Calculated properties

| formula | symmetry | system | functional | volume per atom [Å^3/atom] | experiment |
|---|---|---|---|---|---|
| InB3P3Sb | P3m1 | - | PBEsol | 15.9 | - |
| cubic Ru₄HfSi₃ | Im-3m, no. 229 | - | PET-OMAD-S (machine-learned potential) | 13.3 | - |
| cubic LiFe₂Rh₃O₈ | P4₃32, no. 212 | - | r²SCAN+U | 10.6 | - |
| orthorhombic BaAu₂SnSe₄ | I222, no. 23 | - | r²SCAN+rVV10 | 28.8 | - |
| orthorhombic lanthanum tungsten nitride (LaWN₃) | Amm2, no. 38 | - | r²SCAN | 13.2 | - |
| tetragonal In₂SnS | I-42d, no. 122 | - | r²SCAN+rVV10 | 30.5 | - |
| rhombohedral InSbO₃ | R3m, no. 160 | - | PBE0 | 15.8 | - |
| orthorhombic Li₂Nb₃O₃ | Pmma, no. 51 | - | r²SCAN | 11.1 | - |
| orthorhombic Rb₂AgF₃ | Immm, no. 71 | - | r²SCAN+SOC | 19.4 | - |
| tetragonal La₅Sc₄Si₄ | I4/m, no. 87 | - | r²SCAN | 26.6 | - |
| C9H6N2O5 | P-1 | - | r²SCAN+rVV10 | 9.7 | volume = 10.42 Å³/atom (293 K, diffraction) |
| Cs2Nd2(SeO3)(TeO3)I4 | Pm | - | HSE06 | 32.4 | - |
| monoclinic InSiTe₂S | C2, no. 5 | - | rVV10 | 29.2 | - |
| tetragonal NaSbBr₂F₄ | P4₂/m, no. 84 | - | r²SCAN | 21.6 | - |
| monoclinic Sr₂Ag₂In | C2/c, no. 15 | - | r²SCAN | 28.3 | - |
| monoclinic ordered Sr₁.₅Ca₀.₅Cd₂P₃ | Cm, no. 8 | - | HSE06 | 24.0 | - |
| tetragonal Mg₂CuAlSe₄ | I-42m, no. 121 | -3% biaxial strain in the (100) plane | HSE06 | 23.6 | - |
| tetragonal ReTcO₆ | P4/mmm, no. 123 | - | r²SCAN | 13.1 | - |
| orthorhombic CrCoH | Pmma, no. 51 | - | r²SCAN | 8.3 | - |
| monoclinic ordered Cs₁.₅Rb₀.₅LiP | Pm, no. 6 | -1.5% uniaxial strain along [100] | PET-OMAD-S (machine-learned potential) | 32.8 | - |
| trigonal ScAgS₂ | P3m1, no. 156 | - | r²SCAN | 20.9 | - |
| Cs2Na2PuS4 | C2/m | - | r²SCAN+rVV10 | 28.4 | - |
| rhombohedral ZnAs₂Cl₂ | R-3m, no. 166 | - | rev-vdW-DF2 | 23.7 | - |
| Tl2(IO3)3 | P-1 | - | r²SCAN | 17.6 | - |